[r²SCAN] Zr2V3Rh (No. 166): bulk modulus K = 173 GPa
[r²SCAN+rVV10] BaSrBiI (No. 160): bulk modulus K = 23 GPa
[r²SCAN] Li2Sn(OH)6·2H2O (No. 14): bulk modulus K = 36 GPa
[r²SCAN] Sr2BiCu3O6 (P4/mmm): bulk modulus K = 117 GPa
[r²SCAN] La3Cu2 (I4/mmm): bulk modulus K = 41 GPa
[MACE-MPA-0 (machine-learned potential)] NaAg3ZrSe2S2 (No. 35): bulk modulus K = 31 GPa
[PET-MAD-S 1.6 (machine-learned potential)] ordered Mg0.5Cd0.5TlF3 (No. 123): bulk modulus K = 71 GPa
[r²SCAN] Sr2SnSe3F2 (No. 62): bulk modulus K = 46 GPa
[LAK] rhombohedral Bi (No. 166): bulk modulus K = 20 GPa; vs experimental value: bulk modulus = 31.5 GPa (I)
[r²SCAN] Mn2Pt6B (No. 225): bulk modulus K = 217 GPa
[r²SCAN+rVV10] TiSnO (P3m1): bulk modulus K = 51 GPa
[r²SCAN] Sr4GaSi3 (No. 38): bulk modulus K = 43 GPa
[PBEsol] PtNiGeSi (No. 99): bulk modulus K = 171 GPa
[PBEsol] ordered Mg0.2Cd0.8S0.6Te0.4 (No. 119): bulk modulus K = 51 GPa
[optPBE-vdW] Pt3Tl (No. 221): bulk modulus K = 171 GPa
[PBEsol] Al3B2As5 (No. 44): bulk modulus K = 90 GPa
[r²SCAN+U] Cs2LiMnO4 (No. 36): bulk modulus K = 33 GPa
[r²SCAN] AgInS2 (R-3m): bulk modulus K = 77 GPa; vs experimental value: AgInS2 (chalcopyrite, I-42d): bulk modulus = 54.1 GPa
[r²SCAN] beta-Hf2O(PO4)2: bulk modulus K = 169 GPa
[r²SCAN] Hf3Ru3Ge2Si (P-62m): bulk modulus K = 206 GPa
[MACE-MPA-0 (machine-learned potential)] CuGaSiO4 (No. 74): bulk modulus K = 140 GPa
[r²SCAN] BeO (No. 180): bulk modulus K = 237 GPa; vs experimental value: BeO (P63mc): bulk modulus = 212 GPa
[PBEsol] VPd2Zn (P4/mmm): bulk modulus K = 191 GPa
[PBEsol] NbMo5PtIr (Pmm2): bulk modulus K = 283 GPa
[MACE-MPA-0 (machine-learned potential)] MgIrRuMnC (No. 47) (remark: not the ground state): bulk modulus K = 189 GPa
[r²SCAN] MgLaMn2Al (No. 119) (remark: doubtful: it relaxed to a cell whose proportions differ from the given one's by over 8%): bulk modulus K = 48 GPa
[r²SCAN+U] Cu3Co9O16 (P-4m2): bulk modulus K = 213 GPa
[r²SCAN] SrCrCuAs2 (No. 119): bulk modulus K = 62 GPa
[r²SCAN] La3SbO7 (Cmcm): bulk modulus K = 129 GPa
[r²SCAN] SrZn2O3 (No. 71): bulk modulus K = 134 GPa
[r²SCAN] β-Ta (No. 136): bulk modulus K = 205 GPa; vs experimental value: Ta (Im-3m): bulk modulus = 200 GPa (300 K)
[r²SCAN] Mn3RhAl4 (P2/m): bulk modulus K = 108 GPa